Task: estimate the r²SCAN+rVV10 result for C7H17Br2MnNO4 (space group P2_1).
Answer: bulk over shear modulus 2.29, longitudinal sound speed 3.32 km/s, transverse sound speed 1.75 km/s, mean sound speed 1.95 km/s, Debye temperature 273 K and minimum lattice thermal conductivity 0.83 W/(m K)

Task: estimate the DFT (r2SCAN) result for Hf2GaC (space group P63/mmc).
Answer: energy of formation -0.85 eV/atom

Q: What does r²SCAN+rVV10 give for C9H9CuIN3 (space group P-1)?
A: The elastic constant (C11) is 16.2 GPa, the elastic constant (C12) is 10.5 GPa, the elastic constant (C13) is 5.7 GPa, the elastic constant (C22) is 19.8 GPa, the elastic constant (C23) is 10.0 GPa and the elastic constant (C33) is 39.8 GPa.

Task: estimate the v2-sregTM result for Sc3Zn2Ga (space group P-3m1) (biaxially strained by +1.6% in the (0001) plane).
Answer: calculated band gap 0.00 eV

Q: What does DFT (r2SCAN) give for Y3Ni2Al9 (space group Immm)?
A: The mean Bader basin volume (Y) is 16.0 Å³, the mean Bader basin volume (Ni) is 23.0 Å³ and the mean Bader basin volume (Al) is 17.5 Å³.

Q: What does r²SCAN+rVV10 give for InHfS2 (space group P3m1)?
A: The absorption of a small sphere in water (400 to 700 nm) is 20 μm²/μm³ and the absorption of a small sphere in water (700 to 1350 nm) is 8.5 μm²/μm³.

Q: What does DFT (r2SCAN) give for LaMnPdSi2 (space group I-4m2)?
A: The absorption of a small sphere in water (400 to 700 nm) is 15 μm²/μm³ and the absorption of a small sphere in water (700 to 1350 nm) is 6.7 μm²/μm³.

Q: What does optB88-vdW give for hexagonal-diamond Ge (biaxially strained by +2.4% in the (11-20) plane)?
A: The energy relative to the unstrained cell is 11.14 meV/atom and the mean in-plane stress, positive in tension is 2.941 GPa.

Q: What does DFT (r2SCAN) give for YBi15O24 (space group Pm)?
A: The volume is 17.1 Å³/atom.

Q: What does r²SCAN+U shifted to the HSE06 gap give for Cs2NaCrF6 (space group R-3m)?
A: The refractive index at long wavelengths is 1.51, the electronic permittivity is 2.29, the refractive index at 589 nm is 1.52, the birefringence at long wavelengths is 0.001, the birefringence at 589 nm is 0.001 and the Abbe number is 82.

Q: What does r²SCANh give for Sc7InN8 (space group P4/mmm)?
A: The calculated widest gap near the Fermi level is 1.097 eV and the calculated gap between filled and empty levels is 1.097 eV.

Task: estimate the DFT (r2SCAN) result for Ni2CuAgN (space group P4/mmm).
Answer: mean Bader charge (Ni) 0.44 e, mean Bader charge (Cu) 0.51 e, mean Bader charge (Ag) -0.13 e and mean Bader charge (N) -1.25 e

Q: What does PET-OMat-S (machine-learned potential) give for KNaCa2Cl2Br4 (space group Amm2)?
A: The shear modulus (Hill average) is 6.21 GPa, the Young's modulus (Hill average) is 16.55 GPa, the highest zone-centre vibration of the computed cell is 221.2 cm⁻¹, the energy of mixing from KCaClBr2 and NaCaClBr2 in the Cmcm structure is 2.275 meV/atom, the Poisson's ratio (Hill average) is 0.333 and the longitudinal speed of sound in a polycrystal is 2.930 km/s.

Q: What does HSEsol give for tetragonal Mn2Sb?
A: The volume is 19.5 Å³/atom.
When it is measured, the volume is 18.17 Å³/atom (diffraction).

Q: What does DFT (r2SCAN) give for Ba3SrAg4 (space group Pm)?
A: The shear modulus is 12.1 GPa, the Young's modulus is 31.3 GPa, the Poisson ratio is 0.29, the density is 5.52 g/cm³, the hydrostatic bulk modulus is 24.5 GPa and the universal anisotropy index is 0.24.

Task: estimate the DFT (r2SCAN) result for Y4PtPS2 (space group P2/m).
Answer: interband ε2 (3 eV) 7.5 and interband ε2 (5 eV) 7.2